First-principles data

formula, space group, case, method, remark, result, experiment
LaAgTe2, P2/m, -, r2SCAN+rVV10, -, principal EFG component Vzz at the Ag site 1.35 ×10²¹ V/m²; asymmetry parameter η of the Ag EFG tensor 0.21, -
tetragonal SiS2, -, +1.6% biaxial strain in the (001) plane, DFT-LDA, -, strain-induced change in total energy 0.617 meV/atom; mean biaxial stress (tension positive) 0.295 GPa, -
BeZnSi2P4, I-4, -, r2SCAN meta-GGA, signs depend on the cell's orientation, electro-optic coefficient r63 1.51 pm/V; electro-optic coefficient r41 1.48 pm/V; electro-optic coefficient r51 0.07 pm/V; electro-optic coefficient r13 0.04 pm/V, -
TmZnSn2, P4/nmm, -, r2SCAN meta-GGA, "metallic, and in good metals electrons carry most of the heat", Pugh ratio (K/G) 2.10; P-wave velocity VP 3.62 km s⁻¹; speed of sound (transverse waves) 1.96 km s⁻¹; average sound speed v_avg 2.18 km s⁻¹; T_Debye 230 K; κ_min 0.53 W m-1 K-1, -
Ca2PbO4, Pbam, -, r2SCAN meta-GGA, without LO-TO splitting, highest Γ-point phonon frequency 560 cm⁻¹, -
V9W, P21/m, "(010) face, 8.4 Å film", r2SCAN+SOC, doubtful: it includes the strain energy of another functional's geometry, surface energy 2.72 J/m2, -
Sr2ScSbO6, I4/m, -, r2SCAN meta-GGA, -, principal EFG component Vzz at the Sr site -4.59 ×10²¹ V/m²; asymmetry parameter η of the Sr EFG tensor 0.00; unsigned quadrupole coupling constant (QCC) of Sr 33.8 MHz; highest zero-field quadrupole resonance frequency of the Sr nuclei 5.64 MHz; principal EFG component Vzz at the Sc site 0.21 ×10²¹ V/m²; asymmetry parameter η of the Sc EFG tensor 0.00, -
Sc4MgCu, P4/mmm, -, r2SCAN meta-GGA, -, Cu atomic magnetic moment μ(Cu) 0.04 μ_B, -
TiCoRhAl, F-43m, -, r2SCAN meta-GGA, -, E_form -0.84 eV per atom, -
Be4CdZn3Te8, P3m1, -, PBEsol+D3(BJ), -, mh* (harmonic average over directions) 0.404 mₑ, -
Pb3TiO6, Cmc21, holes, r2SCAN + spin-orbit coupling, "The undoped crystal's own electrons and holes change the coefficient by 10 μV/K or more up to 10¹⁸ per cm³ at 900 K, and the second set's often at heavier doping and lower temperature too. Those values hang on the gap, and on giving electrons and holes the same relaxation time. r2SCAN usually makes a gap too narrow. HSE06 gives these bands a gap of 1.93 eV", thermopower S with 1e+18 carriers/cm³ at 300 K 648 μV K⁻¹; thermopower S with 1e+19 carriers/cm³ at 300 K 450 μV K⁻¹; thermopower S with 1e+20 carriers/cm³ at 300 K 252 μV K⁻¹; thermopower S with 1e+21 carriers/cm³ at 300 K 69 μV K⁻¹, -
BaAg6P2, P4/mmm, -, SG4, -, density of states within about 0.4 eV of the Fermi energy 0.296 states/eV per atom, -
EuNi9Ge4, I4/mcm, -, r2SCAN meta-GGA, -, average net Bader charge per Eu atom 1.43 e; average net Bader charge per Ni atom -0.16 e; average net Bader charge per Ge atom 0.01 e, -
CeCmCl5, P21/m, -, r2SCAN+U, -, average net Bader charge per Ce atom 1.83 e; mean net atomic charge of curium from Bader analysis 1.83 e; average net Bader charge per Cl atom -0.73 e, -
WOBr4, I4, Tb replacing W, DD-RSH-CAM, further charges may be stable; 4f levels left out, (0/-) charge transition level above the VBM 0.22 eV; (0/-) charge transition level below the CBM 2.05 eV; (-/2-) charge transition level above the VBM 1.99 eV; (-/2-) charge transition level below the CBM 0.29 eV; (2-/3-) charge transition level above the VBM 2.22 eV; (2-/3-) charge transition level below the CBM 0.06 eV, -
LaPtGaN, P4/nmm, +1.2% uniaxial strain along [100], MN12-L, -, density of states within about 0.2 eV of the Fermi energy 0.293 states/eV per atom, -
rhombohedral CrBr3, -, -, r2SCAN+U+rVV10, -, volume 26.6 Å^3/atom, volume 25.74 Å³/atom (diffraction)
Mg4AgZn, I422, -, r2SCAN meta-GGA, -, real part of the relative permittivity at 633 nm -27; Im(ε) at 633 nm 11, -
Cu2InAlSe3S, P1, -, HSE06 + spin-orbit coupling, -, thermopower of the undoped material at 900 K assuming DOS-proportional scattering -853 μV K⁻¹, -
CdGaAlSe3Te, P1, on the lattice of CdInAlSe3Te, HSE06 hybrid DFT, -, calculated minimum direct band gap 2.352 eV, -
Cs3PtH5, P4/mbm, valence-band holes, r2SCAN + spin-orbit coupling, -, thermopower S with 1e+18 carriers/cm³ at 600 K 552 μV K⁻¹; thermopower S with 1e+19 carriers/cm³ at 600 K 355 μV K⁻¹; thermopower S with 1e+20 carriers/cm³ at 600 K 171 μV K⁻¹, -
Sr2PtO4, Cmce, -, HSE06 hybrid DFT, -, calculated minimum direct energy gap 1.59 eV; calculated fundamental gap including spin–orbit effects 1.55 eV; calculated min. direct gap (incl. SOC) 1.55 eV, -
ZnHgSSe, P3m1, -, vdW-DF-C09, -, CBM effective mass 0.06 mₑ, -
ZnIn3AsTe4, P1, -, r2SCAN+rVV10, -, C24 -7.1 GPa; C25 0.3 GPa; C26 -0.1 GPa; C34 6.6 GPa; C35 -0.3 GPa; C36 0.2 GPa, -